First-principles data

1. CdSnSbAs (I2_12_12_1): r2SCAN+rVV10 isochoric heat capacity (50 K) 43.6 J/(mol K), isochoric heat capacity (100 K) 74.0 J/(mol K), isochoric heat capacity (200 K) 91.6 J/(mol K), isochoric heat capacity (298 K) 96.0 J/(mol K), isochoric heat capacity (600 K) 98.8 J/(mol K), isochoric heat capacity (1000 K) 99.6 J/(mol K)
2. Sr4Mn3O10 (Cmce): r2SCAN+U isochoric heat capacity (50 K) 60 J/(mol K), isochoric heat capacity (100 K) 148 J/(mol K), isochoric heat capacity (200 K) 269 J/(mol K), isochoric heat capacity (298 K) 332 J/(mol K), isochoric heat capacity (600 K) 396 J/(mol K), isochoric heat capacity (1000 K) 413 J/(mol K)
3. double perovskite Ba2ScTaO6 (Fm-3m): r2SCAN meta-GGA isochoric heat capacity (50 K) 41 J/(mol K), isochoric heat capacity (100 K) 100 J/(mol K), isochoric heat capacity (200 K) 171 J/(mol K), isochoric heat capacity (298 K) 204 J/(mol K), isochoric heat capacity (600 K) 236 J/(mol K), isochoric heat capacity (1000 K) 244 J/(mol K)
4. HgZnSeS (R3m): r2SCAN+rVV10 isochoric heat capacity (50 K) 38.8 J/(mol K), isochoric heat capacity (100 K) 66.0 J/(mol K), isochoric heat capacity (200 K) 88.0 J/(mol K), isochoric heat capacity (298 K) 94.0 J/(mol K), isochoric heat capacity (600 K) 98.4 J/(mol K), isochoric heat capacity (1000 K) 99.2 J/(mol K)
5. matlockite-type BiOCl: r2SCAN+rVV10 isochoric heat capacity (50 K) 21.3 J/(mol K), isochoric heat capacity (100 K) 41.4 J/(mol K), isochoric heat capacity (200 K) 59.7 J/(mol K), isochoric heat capacity (298 K) 66.6 J/(mol K), isochoric heat capacity (600 K) 72.6 J/(mol K), isochoric heat capacity (1000 K) 74.1 J/(mol K); vs lab value: heat capacity = 74 J/(mol K) (298 K)
6. KGd(SO4)2·H2O (P2_1/c): r2SCAN meta-GGA isochoric heat capacity (50 K) 61 J/(mol K), isochoric heat capacity (100 K) 123 J/(mol K), isochoric heat capacity (200 K) 192 J/(mol K), isochoric heat capacity (298 K) 237 J/(mol K), isochoric heat capacity (600 K) 306 J/(mol K), isochoric heat capacity (1000 K) 338 J/(mol K)
7. Ca2PbSi3O9 (P-1): r2SCAN meta-GGA isochoric heat capacity (50 K) 44 J/(mol K), isochoric heat capacity (100 K) 110 J/(mol K), isochoric heat capacity (200 K) 202 J/(mol K), isochoric heat capacity (298 K) 258 J/(mol K), isochoric heat capacity (600 K) 332 J/(mol K), isochoric heat capacity (1000 K) 357 J/(mol K)
8. CaAgVO4 (Pnma): r2SCAN meta-GGA isochoric heat capacity (50 K) 34.3 J/(mol K), isochoric heat capacity (100 K) 72.1 J/(mol K), isochoric heat capacity (200 K) 115.5 J/(mol K), isochoric heat capacity (298 K) 137.2 J/(mol K), isochoric heat capacity (600 K) 161.7 J/(mol K), isochoric heat capacity (1000 K) 169.4 J/(mol K)
9. Ti2Ni2GeSb (I-42d): r2SCAN meta-GGA isochoric heat capacity (50 K) 27.0 J/(mol K), isochoric heat capacity (100 K) 81.6 J/(mol K), isochoric heat capacity (200 K) 126.0 J/(mol K), isochoric heat capacity (298 K) 138.0 J/(mol K), isochoric heat capacity (600 K) 147.0 J/(mol K), isochoric heat capacity (1000 K) 148.8 J/(mol K)
10. SrCu(TeO3)2 (C2/c): r2SCAN meta-GGA isochoric heat capacity (50 K) 54 J/(mol K), isochoric heat capacity (100 K) 109 J/(mol K), isochoric heat capacity (200 K) 168 J/(mol K), isochoric heat capacity (298 K) 199 J/(mol K), isochoric heat capacity (600 K) 233 J/(mol K), isochoric heat capacity (1000 K) 243 J/(mol K)
11. BaC2O2N2 (R-3c): r2SCAN meta-GGA isochoric heat capacity (50 K) 25.9 J/(mol K), isochoric heat capacity (100 K) 51.1 J/(mol K), isochoric heat capacity (200 K) 77.7 J/(mol K), isochoric heat capacity (298 K) 97.3 J/(mol K), isochoric heat capacity (600 K) 137.2 J/(mol K), isochoric heat capacity (1000 K) 157.5 J/(mol K)
12. NbCuGa2 (P4/mmm): r2SCAN meta-GGA isochoric heat capacity (50 K) 25.6 J/(mol K), isochoric heat capacity (100 K) 63.6 J/(mol K), isochoric heat capacity (200 K) 88.0 J/(mol K), isochoric heat capacity (298 K) 94.0 J/(mol K), isochoric heat capacity (600 K) 98.4 J/(mol K), isochoric heat capacity (1000 K) 99.2 J/(mol K)
13. YPS4 (P-1): r2SCAN+rVV10 isochoric heat capacity (50 K) 30.6 J/(mol K), isochoric heat capacity (100 K) 69.6 J/(mol K), isochoric heat capacity (200 K) 110.4 J/(mol K), isochoric heat capacity (298 K) 127.8 J/(mol K), isochoric heat capacity (600 K) 143.4 J/(mol K), isochoric heat capacity (1000 K) 147.0 J/(mol K)
14. trirutile NiSb2O6: r2SCAN+U isochoric heat capacity (50 K) 15.3 J/(mol K), isochoric heat capacity (100 K) 56.7 J/(mol K), isochoric heat capacity (200 K) 123.3 J/(mol K), isochoric heat capacity (298 K) 162.0 J/(mol K), isochoric heat capacity (600 K) 204.3 J/(mol K), isochoric heat capacity (1000 K) 216.9 J/(mol K)
15. Tb2Te4O11 (C2/c): r2SCAN meta-GGA isochoric heat capacity (50 K) 73 J/(mol K), isochoric heat capacity (100 K) 167 J/(mol K), isochoric heat capacity (200 K) 277 J/(mol K), isochoric heat capacity (298 K) 335 J/(mol K), isochoric heat capacity (600 K) 394 J/(mol K), isochoric heat capacity (1000 K) 413 J/(mol K)
16. tetragonal CsAuBr3 perovskite: r2SCAN+rVV10 isochoric heat capacity (50 K) 80.5 J/(mol K), isochoric heat capacity (100 K) 106.5 J/(mol K), isochoric heat capacity (200 K) 119.0 J/(mol K), isochoric heat capacity (298 K) 122.0 J/(mol K), isochoric heat capacity (600 K) 124.0 J/(mol K), isochoric heat capacity (1000 K) 124.5 J/(mol K)
17. BaAl2Se2S2 (Cccm): r2SCAN+rVV10 isochoric heat capacity (50 K) 50.4 J/(mol K), isochoric heat capacity (100 K) 95.2 J/(mol K), isochoric heat capacity (200 K) 139.3 J/(mol K), isochoric heat capacity (298 K) 156.1 J/(mol K), isochoric heat capacity (600 K) 169.4 J/(mol K), isochoric heat capacity (1000 K) 172.9 J/(mol K)
18. WAl5 (P6_322): r2SCAN meta-GGA isochoric heat capacity (50 K) 15.0 J/(mol K), isochoric heat capacity (100 K) 58.8 J/(mol K), isochoric heat capacity (200 K) 111.6 J/(mol K), isochoric heat capacity (298 K) 130.2 J/(mol K), isochoric heat capacity (600 K) 144.6 J/(mol K), isochoric heat capacity (1000 K) 147.6 J/(mol K)
19. CaMgAu (Pnma): r2SCAN meta-GGA isochoric heat capacity (50 K) 28.5 J/(mol K), isochoric heat capacity (100 K) 52.8 J/(mol K), isochoric heat capacity (200 K) 67.8 J/(mol K), isochoric heat capacity (298 K) 71.4 J/(mol K), isochoric heat capacity (600 K) 74.1 J/(mol K), isochoric heat capacity (1000 K) 74.4 J/(mol K)
20. MgFeF4 (Cmmm): r2SCAN+U isochoric heat capacity (50 K) 17.4 J/(mol K), isochoric heat capacity (100 K) 54.6 J/(mol K), isochoric heat capacity (200 K) 104.4 J/(mol K), isochoric heat capacity (298 K) 125.4 J/(mol K), isochoric heat capacity (600 K) 142.8 J/(mol K), isochoric heat capacity (1000 K) 147.0 J/(mol K)
21. K5CuPoO2 (P4/mmm): r2SCAN+rVV10 isochoric heat capacity (50 K) 90.9 J/(mol K), isochoric heat capacity (100 K) 156.6 J/(mol K), isochoric heat capacity (200 K) 195.3 J/(mol K), isochoric heat capacity (298 K) 207.9 J/(mol K), isochoric heat capacity (600 K) 219.6 J/(mol K), isochoric heat capacity (1000 K) 222.3 J/(mol K)
22. ScSnNbO6 (P4_2nm): r2SCAN meta-GGA isochoric heat capacity (50 K) 18.0 J/(mol K), isochoric heat capacity (100 K) 61.2 J/(mol K), isochoric heat capacity (200 K) 131.4 J/(mol K), isochoric heat capacity (298 K) 169.2 J/(mol K), isochoric heat capacity (600 K) 207.0 J/(mol K), isochoric heat capacity (1000 K) 217.8 J/(mol K)
23. ordered Hg0.25Cd0.75S (Pmn2_1): r2SCAN+rVV10 isochoric heat capacity (50 K) 18.8 J/(mol K), isochoric heat capacity (100 K) 30.8 J/(mol K), isochoric heat capacity (200 K) 42.8 J/(mol K), isochoric heat capacity (298 K) 46.4 J/(mol K), isochoric heat capacity (600 K) 49.0 J/(mol K), isochoric heat capacity (1000 K) 49.6 J/(mol K)
24. Cu2AuInS4 (I-42m): r2SCAN meta-GGA isochoric heat capacity (50 K) 64.8 J/(mol K), isochoric heat capacity (100 K) 116.0 J/(mol K), isochoric heat capacity (200 K) 168.0 J/(mol K), isochoric heat capacity (298 K) 184.0 J/(mol K), isochoric heat capacity (600 K) 195.2 J/(mol K), isochoric heat capacity (1000 K) 198.4 J/(mol K)
25. PdB2O4 (I-42d): r2SCAN meta-GGA isochoric heat capacity (50 K) 7.0 J/(mol K), isochoric heat capacity (100 K) 24.5 J/(mol K), isochoric heat capacity (200 K) 60.2 J/(mol K), isochoric heat capacity (298 K) 91.0 J/(mol K), isochoric heat capacity (600 K) 141.4 J/(mol K), isochoric heat capacity (1000 K) 161.0 J/(mol K)
26. MgNiF4 (I4_1md): r2SCAN+U isochoric heat capacity (50 K) 13.2 J/(mol K), isochoric heat capacity (100 K) 48.6 J/(mol K), isochoric heat capacity (200 K) 100.2 J/(mol K), isochoric heat capacity (298 K) 122.4 J/(mol K), isochoric heat capacity (600 K) 142.2 J/(mol K), isochoric heat capacity (1000 K) 147.0 J/(mol K)
27. GeOSe (P2_1/c): r2SCAN+rVV10 isochoric heat capacity (50 K) 19.8 J/(mol K), isochoric heat capacity (100 K) 36.3 J/(mol K), isochoric heat capacity (200 K) 54.0 J/(mol K), isochoric heat capacity (298 K) 61.8 J/(mol K), isochoric heat capacity (600 K) 70.5 J/(mol K), isochoric heat capacity (1000 K) 73.2 J/(mol K)
28. monoclinic KYW2O8: r2SCAN meta-GGA isochoric heat capacity (50 K) 42 J/(mol K), isochoric heat capacity (100 K) 104 J/(mol K), isochoric heat capacity (200 K) 184 J/(mol K), isochoric heat capacity (298 K) 226 J/(mol K), isochoric heat capacity (600 K) 274 J/(mol K), isochoric heat capacity (1000 K) 289 J/(mol K); vs lab value: heat capacity = 247.6 J/(mol K) (300 K)
29. Ba2LaAlS5 (Cmc2_1): r2SCAN+rVV10 isochoric heat capacity (50 K) 65.7 J/(mol K), isochoric heat capacity (100 K) 134.1 J/(mol K), isochoric heat capacity (200 K) 189.9 J/(mol K), isochoric heat capacity (298 K) 207.0 J/(mol K), isochoric heat capacity (600 K) 219.6 J/(mol K), isochoric heat capacity (1000 K) 223.2 J/(mol K)
30. VSbO4 (P2_1/c): r2SCAN meta-GGA isochoric heat capacity (50 K) 8.4 J/(mol K), isochoric heat capacity (100 K) 34.2 J/(mol K), isochoric heat capacity (200 K) 81.0 J/(mol K), isochoric heat capacity (298 K) 108.6 J/(mol K), isochoric heat capacity (600 K) 136.8 J/(mol K), isochoric heat capacity (1000 K) 144.6 J/(mol K)
31. orthorhombic BiMnO3: r2SCAN+U isochoric heat capacity (50 K) 22.5 J/(mol K), isochoric heat capacity (100 K) 49.5 J/(mol K), isochoric heat capacity (200 K) 87.0 J/(mol K), isochoric heat capacity (298 K) 104.0 J/(mol K), isochoric heat capacity (600 K) 119.0 J/(mol K), isochoric heat capacity (1000 K) 122.5 J/(mol K)
32. CsSbO2 (C2/c): r2SCAN meta-GGA isochoric heat capacity (50 K) 35.2 J/(mol K), isochoric heat capacity (100 K) 53.6 J/(mol K), isochoric heat capacity (200 K) 74.4 J/(mol K), isochoric heat capacity (298 K) 84.8 J/(mol K), isochoric heat capacity (600 K) 95.2 J/(mol K), isochoric heat capacity (1000 K) 98.0 J/(mol K)